First-principles data

Zr2IrCo [R-3m] (+1.5% shear strain between [110] and [001]) was studied in PBEsol+DMFT, where its γ_el equals 17.552 mJ/(mol K²).

VIrAl2 [P4/mmm] was studied in PBEsol+DMFT, where its γ_el equals 11.448 mJ/(mol K²).

Within PBEsol+DMFT, YZn3Ni2 [Cmmm] is found to have a γ_el of 9.180 mJ/(mol K²).

Ru3Co3Ni2Al4 (100) [P2/m] (6.1 Å film) was studied in PBEsol+DMFT, where its γ_el equals 88.24 mJ/(mol K²).

Within PBEsol+DMFT, PtPdGe4 [P4/mmm] is found to have a γ_el of 5.382 mJ/(mol K²).

The (100) surface of Ti3Ru4Al [I4/mmm] (4.3 Å film) was studied in PBEsol+DMFT, where its γ_el equals 25.752 mJ/(mol K²).

Within PBEsol+DMFT, TiPtGe [P21/m] (on the lattice of VPtGe) is found to have a γ_el of 4.953 mJ/(mol K²).

Within PBEsol+DMFT, Nb4W2CoNi [R-3m] (+2% biaxial strain in the (0001) plane) (remark: doubtful: differences from other cells or methods may come from unequal k-meshes, smearings or other settings) is found to have a γ_el of 30.184 mJ/(mol K²).

Within PBEsol+DMFT, anti-CdI2-type Ti2O [P-3m1] is found to have a γ_el of 3.018 mJ/(mol K²).

Within PBEsol+DMFT, HfNbIr6 [Fm-3m] is found to have a γ_el of 10.176 mJ/(mol K²).

Within PBEsol+DMFT, SrNiSn3 [I4mm] is found to have a γ_el of 4.265 mJ/(mol K²).

Within PBEsol+DMFT, delafossite PdCoO2 [R-3m] (+1% uniaxial strain along [0001]) is found to have a γ_el of 1.492 mJ/(mol K²). In the lab, unstrained PdCoO2 (R-3m) shows a Sommerfeld coefficient of 1.28 mJ/(mol K²).

Within PBEsol+DMFT, RuN2 [Pnnm] is found to have a γ_el of 3.417 mJ/(mol K²).

Within PBEsol+DMFT, Ni3InSnS2 [R-3m] (+0.75% biaxial strain in the (0001) plane) is found to have a γ_el of 7.567 mJ/(mol K²).

Within PBEsol+DMFT, a film, in (110) orientation, of molybdenum phosphide (MoP) (about 8 Å thick, with N for the outermost P) is found to have a γ_el of 4.912 mJ/(mol K²).

Ta2Co2Al [P4/mbm] was studied in PBEsol+DMFT, where its γ_el equals 8.865 mJ/(mol K²).

Within PBEsol+DMFT, TiAl5 [C2/m] is found to have a γ_el of 12.018 mJ/(mol K²).

Within PBEsol+DMFT, ZrTi7Au2Ag2 [I4mm] (+2.25% biaxial strain in the (001) plane) is found to have a γ_el of 13.43 mJ/(mol K²).

Within PBEsol+DMFT, Ni2Zn [Immm] is found to have a γ_el of 9.819 mJ/(mol K²).

Within PBEsol+DMFT, Pd4Ag3Al [I4/mmm] is found to have a γ_el of 4.248 mJ/(mol K²).

Within PBEsol+DMFT, iron monoboride (FeB) [Cmcm] (+1% uniaxial strain along [010]) is found to have a γ_el of 23.06 mJ/(mol K²). As measured, unstrained FeB (Pnma) has a Sommerfeld coefficient of 10.33 mJ/(mol K²).

Ru4Al5Ge [Cmmm] was studied in PBEsol+DMFT, where its γ_el equals 5.83 mJ/(mol K²).

Within PBEsol+DMFT, FeTaCSe2 [P3m1] is found to have a γ_el of 5.470 mJ/(mol K²).

YTi2Al4 (100) [I4/mmm] (3.4 Å film) was studied in PBEsol+DMFT, where its γ_el equals 25.424 mJ/(mol K²).

Rh7Pt2 (0001) [P-31m] (6.6 Å film) was studied in PBEsol+DMFT, where its γ_el equals 46.143 mJ/(mol K²).

La2NiSb [Pnma] (-2% uniaxial strain along [001]) was studied in PBEsol+DMFT, where its γ_el equals 9.432 mJ/(mol K²).

Within PBEsol+DMFT, Ni3Co7 [C2/m] is found to have a γ_el of 208.6 mJ/(mol K²).

TaPd2 [I4/mmm] was studied in PBEsol+DMFT, where its γ_el equals 3.498 mJ/(mol K²).

VMoS2Se2 [R3m] was studied in PBEsol+DMFT, where its γ_el equals 13.974 mJ/(mol K²).

V3TaN [Pm-3m] was studied in PBEsol+DMFT, where its γ_el equals 16.335 mJ/(mol K²).

Cu3NiTe2Se2 [Cmm2] was studied in PBEsol+DMFT, where its γ_el equals 10.704 mJ/(mol K²).

Within PBEsol+DMFT, a film, in (010) orientation, of Nb3Pd (about 9 Å thick ({110} on the underlying cubic axes), with Zr for the outermost Nb) is found to have a γ_el of 11.336 mJ/(mol K²).